DFT results

Crystal	Symmetry	System	experiment	Functional	Remark	Result
Bi2MgO4	P4_2/mbc, tetragonal	-	-	r2SCAN meta-GGA	-	ion-clamped dielectric constant 4.59; ionic dielectric constant 8.07; optical index n 2.14; birefringence δ 0.021; R (below E_g) 0.132; electronic polarisability 14.7 Å³ per formula unit
Gd3WO6(BO3)	P63	-	-	r2SCAN meta-GGA	-	number of electrons in occupied 2p states per B atom 1.0; boron 2p band centre (filled states only, valence band top at zero) -4.34 eV; number of electrons in occupied 2p states per O atom 4.9; oxygen 2p band centre (filled states only, valence band top at zero) -2.16 eV
Zr2TiInO	P4/mmm, tetragonal	-	-	r2SCAN meta-GGA	-	absorption cross section per unit volume of a small sphere in water from 400 to 700 nm 15 μm²/μm³; absorption cross section per unit volume of a small sphere in water from 700 to 1350 nm 4.8 μm²/μm³
Ba5Nd8Mn4O21	I4/m	-	-	r2SCAN+U	-	mean phonon frequency ⟨ω⟩ for Ba atoms 87 cm⁻¹; mean phonon frequency ⟨ω⟩ for Nd atoms 152 cm⁻¹; mean phonon frequency ⟨ω⟩ for Mn atoms 216 cm⁻¹; mean phonon frequency ⟨ω⟩ for O atoms 339 cm⁻¹
HfTiSe2Te2	P-3m1	neutral Te vacancy, 54-atom cell, from the pure elements	-	rVV10	-	energy of formation 2.56 eV
ZrNi2Ga4	Pnma, orthorhombic	-	-	r2SCAN meta-GGA	-	DOS at the Fermi level 0.40 per eV per atom
NaBaCr2F9	P2_1/c, monoclinic	-	volume = 13.15 Å³/atom (diffraction)	r2SCAN+U	-	volume per atom 13.1 Å³/atom
BeTi2B2O8	I-42m, tetragonal	-	-	r2SCAN+U	-	ρ_calc 3.89 g/cm^3; energy relative to the most stable decomposition products 68 meV atom⁻¹
BaZnOSe	P6_3mc, hexagonal	-	-	r2SCAN meta-GGA	-	average Bader volume of Ba 26.3 Å³; average Bader volume of Zn 14.6 Å³; average Bader volume of O 17.4 Å³; average Bader volume of Se 33.9 Å³
tetragonal DyNbO4	-	F_O	-	r2SCAN with HSE06 band edges	-	unpaired electron number in the q = +1 state 0.00; unpaired electron number in the q = 0 state 1
Pt3CuAg2	P-3m1	-	-	r2SCAN meta-GGA	-	mean Bader charge on platinum atoms -0.27 e; mean Bader charge on copper atoms 0.38 e; mean Bader charge on silver atoms 0.22 e
InGaCrAlO6	R3, rhombohedral	120-degree spiral spin configuration	-	DFT (PBEsol)	-	magnetic moment per atom 0.00 μB/atom
MgSrF2	R-3m	-	-	HSE06 hybrid DFT	-	computed energy band gap 0.00 eV
InGaS3	Cmc2_1, orthorhombic	-	-	r2SCAN+rVV10	-	magnitude of C_Q(Ga) 18.3 MHz; maximum gallium nuclear quadrupole resonance (NQR) frequency 9.58 MHz
YPt3Ga2	P6/mmm, hexagonal	-	-	r2SCAN meta-GGA	-	first-neighbor distance r(Pt–Ga) 2.55 Å; first-neighbor distance r(Y–Ga) 3.18 Å
GaAlSeS	P3m1	-	-	r2SCAN+rVV10 and r2SCAN	-	frequency of the most intense Raman mode 172 cm⁻¹; percentage share of the strongest Raman line in the spectrum's area 73; Raman scattering efficiency of the most intense mode 2100 ×10⁻⁹ per cm per sr; summed Raman efficiency ΣS_i (all peaks) 2900 ×10⁻⁹ per cm per sr; mean optical dielectric constant 5.89
BaPd(IO3)4	P1, triclinic	-	-	r2SCAN meta-GGA	signs depend on the cell's orientation	electro-optic tensor element r22 1.31 pm/V; electro-optic tensor element r12 1.29 pm/V; electro-optic tensor element r23 1.12 pm/V; electro-optic tensor element r41 1.09 pm/V; electro-optic tensor element r52 -0.41 pm/V; electro-optic tensor element r13 -0.03 pm/V
SnSbAs	P3m1, trigonal	-	-	r2SCAN+rVV10	-	L* value 96; CIELAB a* 0.00; b* (CIELAB color) 0.00; chroma in the CIE L*a*b* colour space 0.00
Tm3Pt3Ga8	Immm	(031) surface	-	r2SCAN meta-GGA	-	work function 3.94 eV
Y3NO3	R-3m, rhombohedral	V_Y^{×} (next to 2 N and 4 O), 28-atom supercell	-	r2SCAN meta-GGA	-	average outward relaxation of the first-neighbor shell around the defect 0.232 Å; maximum atomic displacement in the host lattice 0.330 Å
CuInAt4	I-4, tetragonal	-	-	r2SCAN+rVV10 shifted to the HSE06 gap	-	computed energy difference ΔE (absorption onset minus band gap) 0.05 eV; direct-transition absorption onset at α = 10 × 10⁴ cm⁻¹ 2.32 eV; α_dir(589 nm) 5.7 per μm; ideal solar cell efficiency for a 0.5 μm thick absorber with direct absorption only 28.5 %
GeSiO4	P3_121, trigonal	O_i	-	HSE06 hybrid DFT	-	(+1/0) charge transition level above the VBM 1.48 eV; (+1/0) charge transition level below the CBM 5.03 eV; (0/-1) charge transition level above the VBM 3.79 eV; (0/-1) charge transition level below the CBM 2.71 eV; (-1/-2) charge transition level above the VBM 4.08 eV; (-1/-2) charge transition level below the CBM 2.42 eV
CaLa5In6	Cmmm, orthorhombic	-	-	r2SCAN meta-GGA	-	L* value 83; CIELAB a* -3; b* (CIELAB color) 3; chroma in the CIE L*a*b* colour space 5
TlCdPaBr6	P-31c	-	-	r2SCAN+rVV10	-	magnetic moment per atom 0.22 μB/atom
CaNi2Zn10	Fmmm, orthorhombic	-	-	r2SCAN meta-GGA	-	Ca-3d N(E_F) per eV per Ca atom 0.71; Ni-3d N(E_F) per eV per Ni atom 0.54; Zn-3d N(E_F) per eV per Zn atom 0.009
MgSiP2	Pna2_1, orthorhombic	P_i, at the allowed chemical potentials that minimize its formation energy	-	r2SCAN with HSE06 band edges	further charges may be stable	defect formation energy of the +3 charge state for E_F at the valence band edge 0.48 eV; defect formation energy of the +2 charge state for E_F at the valence band edge 0.89 eV; defect formation energy of the +1 charge state for E_F at the valence band edge 1.38 eV; defect formation energy of the 0 charge state for E_F at the valence band edge 2.40 eV; defect formation energy of the -1 charge state for E_F at the valence band edge 3.62 eV
wurtzite ZnTe	P6_3mc, hexagonal	+1.5% biaxial strain in (10-10), no Poisson relaxation	-	PET-MAD-S 1.6 (machine-learned potential)	-	strain energy per atom 4.427 meV atom⁻¹; mean in-plane normal stress in the tension-positive convention 1.593 GPa
BaGdAgS3	Cmcm	at 300 K	-	r2SCAN+rVV10	-	lattice thermal conductivity along the a axis 3.2 W/(m K); lattice thermal conductivity along [010] 1.5 W/(m K); c-axis phonon thermal conductivity k_ph 1.8 W/(m K)
HgZnSe2	Pmc21	-	-	DFT (PBEsol)	-	lowest q = 0 optical phonon frequency ν_opt (minus sign if imaginary) 22.89 cm⁻¹
P42/mnm SnO2(100) on P21/c Ca3WO6(010), fit 2	-	-	-	r2SCAN+rVV10 with HSE06 band edges	-	valence band offset (SnO2 relative to Ca3WO6) 0.462 eV; conduction band offset (SnO2 relative to Ca3WO6) -1.30 eV
ThCo2As2	P4/nmm, tetragonal	-	-	r2SCAN meta-GGA	-	incompressibility 158 GPa
MgNi2O4	I4_1/a, tetragonal	-	-	r2SCAN+U	-	Ni local moment 0.97 μB